DFT results

Calculations on a sheet of BiInTe3 (P21/m) (1 layer) with HISS yield a surface electron affinity of 4.48 eV. With r2SCAN+rVV10, we obtain for rhombohedral Ag3Bi3SnSe8 (R-3m, No. 166) a colour CIELAB (L*) of 79, a colour CIELAB (a*) of -1, a colour CIELAB (b*) of -5 and a colour CIELAB (C*) of 5. With DD-RSH-CAM, we obtain for an oxygen monovacancy (VO) in tetragonal Sr2GaTaO6 (strontium gallium tantalate) (I4/m, No. 87) (Wyckoff position 4e at (0, 0, 0.25)) (remark: further charges may be stable) a transition level above valence band (+2/+1) of 4.41 eV, a transition level below conduction band (+2/+1) of 2.57 eV, a transition level above valence band (+1/0) of 4.42 eV, a transition level below conduction band (+1/0) of 2.55 eV, a transition level above valence band (0/-1) of 5.56 eV and a transition level below conduction band (0/-1) of 1.41 eV. With r²SCAN, we obtain for LuOF (P21/c) a highest zone-centre vibration of the computed cell of 638.1 cm⁻¹. With r²SCAN, we obtain for tetragonal AuMoN (P4mm, No. 99) a formation energy of -0.06 eV/atom. Calculations on orthorhombic Rb7K5O6 (Amm2, No. 38) with r2SCAN+rVV10 yield an electron density of states mass of 0.40 m_e, an effective density of conduction states at 300 K of 6.4e+18 per cm³, a distance to the next conduction band of 0.83 eV, a hole mass of 6.9 m_e, a hole density of states mass of 15 m_e and an effective density of valence states at 300 K of 1.4e+21 per cm³. Calculations on a germanium monovacancy (VGe) in olivine-type Mg2GeSe4 with r2SCAN with HSE06 band edges (remark: further charges may be stable) yield a transition level above valence band (+2/+1) of 0.90 eV, a transition level below conduction band (+2/+1) of 1.52 eV, a transition level above valence band (+1/0) of 1.28 eV and a transition level below conduction band (+1/0) of 1.15 eV. Calculations on CN (Pnnm) (+1% uniaxial strain along [010], other dimensions held) with optB88-vdW yield a lowest optical phonon at the zone centre (negative if imaginary) of 291.3 cm⁻¹. Calculations on tetragonal NaPa(AsO4)2 (I-4m2, No. 119) with r²SCAN yield a nearest neighbours (As–O) of 1.69 Å, a nearest neighbours (Pa–O) of 2.25 Å and a nearest neighbours (Na–O) of 2.31 Å. With r²SCAN, we obtain for Nd2W2O7(TeO3)2 (P-1) a distance to the next valence band of 0.08 eV. With r²SCAN, we obtain for monoclinic Ti6Ga2BC (C2/m, No. 12) a density of 5.177 g/cm³, a mean distance to the nearest neighbour of 2.252 Å, a lattice constant a of 10.66 Å, a lattice constant b of 3.175 Å, a lattice constant c of 8.517 Å and a β of the conventional cell of 90.17 °. Calculations on a film of MgGeN2(010) on InGaN2(010) [wurtzite (10-10)] with r2SCAN+rVV10 yield a work of separation of 1.90 J/m², a shortest distance across of 1.88 Å and an interface dipole of -0.04 eV. With r2SCAN+rVV10, we obtain for orthorhombic MgPb2As2 (Cmc2_1, No. 36) a volume of 27.1 Å³/atom. With r²SCAN, we obtain for orthorhombic La6Fe2Au (Immm, No. 71) a computed band gap of 0.00 eV. With HSE, we obtain for orthorhombic Mg2C3 (magnesium sesquicarbide) (Pnnm, No. 58) (+1% (001) biaxial strain) a lattice constant a of 5.318 Å, a lattice constant b of 6.459 Å, a lattice constant c of 3.688 Å, a density of 2.219 g/cm³, a mean distance to the nearest neighbour of 1.675 Å and a shortest distance from Mg to its first shell of neighbours of 2.205 Å. Experimentally, Mg2C3 (Pnnm) has a = 5.279 Å (powder X-ray diffraction, on the paper's own axes). Experimentally, unstrained Mg2C3 (Pnnm) has a density of 2.204 g/cm³ (X-ray). Calculations on the (110) surface of half-Heusler ScPtSb (F-43m) with r²SCAN yield a surface energy of 1.35 J/m2.